Calculations on LiZn2ScSe4 (I-42m) with PBEsol yield a static permittivity of 10.
With r2SCAN, we obtain for B1 YAs a highest phonon energy of 29 meV.
Calculations on C18H12CrN3O2 (P-1, No. 2) with r²SCAN+rVV10 yield a hole mass (at 11° from [11−1]) of 1.8 m_e, a hole mass (at 16° from [1−10]) of 2.6 m_e and a hole mass (at 12° from [111]) of 17 m_e.
With r²SCAN+rVV10 with HSE06 band edges, we obtain for hexagonal MoS2 (0001) on InP (111)A, coincidence cell 2 a valence offset (film less substrate) of -0.800 eV and a conduction offset (film less substrate) of -0.736 eV.
Calculations on the (101) surface of SrPdBi2 (P4/nmm) (slab: large) with r2SCAN yield an adsorption energy of H by r2SCAN of 0.09 eV, an adsorption energy of CO by r2SCAN of -0.83 eV and an adsorption energy of H less that of CO by r2SCAN of 0.92 eV.
Calculations on Zr5TiSn2 (I4/mmm, No. 139) ([001]–[110] shear strain: +1.5%) with PBEsol (remark: without LO-TO splitting) yield a top optical phonon of 212 cm⁻¹.
With r²SCAN+rVV10 shifted to the HSE06 gap, we obtain for Rb2Ag3Cl5 (C2/m) a refractive index at long wavelengths of 1.82, an electronic permittivity of 3.31, a refractive index at 589 nm of 1.86, a birefringence at long wavelengths of 0.015, a birefringence at 589 nm of 0.017 and a Abbe number of 31.
With r²SCAN+U, we obtain for Ra2TiTaO6 (I4/mmm, No. 139) an electron density of states mass of 1.8 m_e, an effective density of conduction states at 300 K of 5.9e+19 per cm³, a distance to the next conduction band of its spin of 0.03 eV, a hole mass of 4.7 m_e, a hole density of states mass of 9.9 m_e and an effective density of valence states at 300 K of 7.9e+20 per cm³.
Calculations on CuCrTiS4 (Cm, No. 8) with r²SCAN shifted to the HSE06 gap yield a refractive index at long wavelengths of 4.19, an electronic permittivity of 17.6, a refractive index at 589 nm of 3.08, a birefringence at long wavelengths of 0.588, a birefringence at 589 nm of 0.284 and an onset of direct absorption at 1 per μm of 0.61 eV.
With r²SCAN+rVV10, we obtain for CsRbLiI3 (Cmcm, No. 63) a hole mass (along c) of 0.39 m_e and a hole mass (along a) of 20 m_e.
Calculations on Ba4As (Cm, No. 8) with r²SCAN+rVV10 yield an electrons outside the atoms per formula unit of 0.12.
Calculations on K2Al4GeSiAs2 (P3m1, No. 156) with r²SCAN+rVV10 yield an energy of formation of -0.4 eV per atom.
Calculations on Mo4FeB3 (I4/mcm, No. 140) with r2SCAN yield a states at the Fermi level per eV per atom of its element (Mo 4d) of 0.67, a states at the Fermi level per eV per atom of its element (Fe 3d) of 0.59 and a states at the Fermi level per eV per atom of its element (B 2p) of 0.11.
Calculations on Gd2Au (Pnma) with r2SCAN yield a mean Bader charge (Gd) of 1.24 e and a mean Bader charge (Au) of -2.49 e.
With r²SCAN+SOC, we obtain for Ca4Sb2S (I4/mmm) a mean electron mass of 0.32 electron masses.
Calculations on InGa7N8 (Cm, No. 8) with r2SCAN yield a volume of 12 Å³ per atom.
With r2SCAN, we obtain for Ba2CdGe2O7 (P-421m) a volume of 17 Å³ per atom.
Calculations on a substitutional Li impurity at the Zn site in Zn3Mo2O9 (P21/m, No. 11) (Wyckoff position 2e (0.1, 0.25, 0.76), at the chemical potential limit most favorable to the defect) with r²SCAN with HSE06 band edges (remark: further charges may be stable) yield a formation energy with Fermi level in mid gap of 0.50 eV.
Calculations on ZrOTe (P4/nmm, No. 129) with r2SCAN (remark: without LO-TO splitting) yield a top optical phonon of 546 cm⁻¹.
With r2SCAN, we obtain for VNi9In2 (P4/mmm, No. 123) a log moment slope with log volume of 2.22 and a hydrostatic bulk modulus of 192 GPa.
Calculations on SrPtAuAl5 (Imm2, No. 44) with r2SCAN yield a resistivity times mean free path along worst axis of 19.8 ×10⁻¹⁶ Ω m².
Calculations on an Ir-on-Ga antisite in BiGaIr2S6 (P21/m, No. 11) with HSE06 (remark: further charges may be stable) yield a transition level above valence band (+1/0) of 0.26 eV, a transition level below conduction band (+1/0) of 1.38 eV, a transition level above valence band (0/-3) of 1.36 eV, a transition level below conduction band (0/-3) of 0.29 eV, a transition level above valence band (-3/-4) of 1.55 eV and a transition level below conduction band (-3/-4) of 0.10 eV.
Calculations on BaLaPtTe3 (Cmcm, No. 63) with r²SCAN+rVV10 yield an interband ε2 (0.5 eV) of 9.1, an interband ε2 (0.75 eV) of 14, an interband ε2 (1 eV) of 5.8, an interband ε2 (1.25 eV) of 1.6, an interband ε2 (1.5 eV) of 2.1 and an interband ε2 (2 eV) of 2.7.
With r²SCAN+rVV10 with HSE06 band edges, we obtain for Pa (110) on hexagonal MoS2 (0001) (remark: this method failed a lab check: a barrier's change between two metals on one substrate) an electron barrier of 0.66 eV and a hole barrier of 0.79 eV.
With r²SCAN+rVV10, we obtain for γ-NH4I an energy above hull of 0.0 meV/atom, a cohesive energy of 3.10 eV/atom, a density of 3.03 g/cm³ and a formation energy with spin-orbit coupling of -0.495 eV/atom. Experimentally, NH4I (cubic, Fm-3m) has a density of 2.514 g/cm³ (298 K, relative density). Experimentally, NH4I (rock-salt (B1), Fm-3m) has a formation enthalpy of -202.1 kJ/mol (298 K).
With r²SCAN+rVV10, we obtain for C15H17N5O2 (P-1, No. 2) a computed least direct gap of 3.76 eV.
Calculations on MgTa2O6 (P42/mnm, No. 136) (under uniaxial strain of -1.5% in the [110] direction) with HSE06+BSE yield a binding energy of the lowest direct exciton of 0.457 eV and a refractive index at 589 nm with excitons of 2.321. In experiments on unstrained MgTa2O6 (P42/mnm), the refractive index is 2.07 (in the basal plane, direct focusing in a polarizing microscope).
Calculations on AgGaSnS4 (I-4, No. 82) with r2SCAN yield a bulk modulus of 35 GPa.
With r²SCAN+rVV10 with HSE06 band edges, we obtain for a H interstitial in Ba4Bi2O (I4mm, No. 107) a transition level below conduction band (+1/-1) of 0.75 eV.
Calculations on Hf2PtSi2 (C2/m, No. 12) with r²SCAN+rVV10 (remark: doubtful: it includes the strain energy of another functional's geometry) yield an energy of formation of -1.0 eV per atom.
With r²SCAN+U+rVV10, we obtain for (NH4)2VO(P2O7) (P4bm, No. 100) an electrons per atom (filled shells, N 2p) of 4.2, a band centre from the valence band top (filled shells, N 2p) of -8.19 eV, an electrons per atom (filled shells, H 1s) of 0.5, a band centre from the valence band top (filled shells, H 1s) of -8.37 eV, an electrons per atom (filled shells, V 3d) of 3.0 and a band centre from the valence band top (filled shells, V 3d) of -3.40 eV.
Calculations on Ca2MgAg3Sn4 (P-4m2) with r2SCAN yield a states at the Fermi level of 0.32 per eV per atom.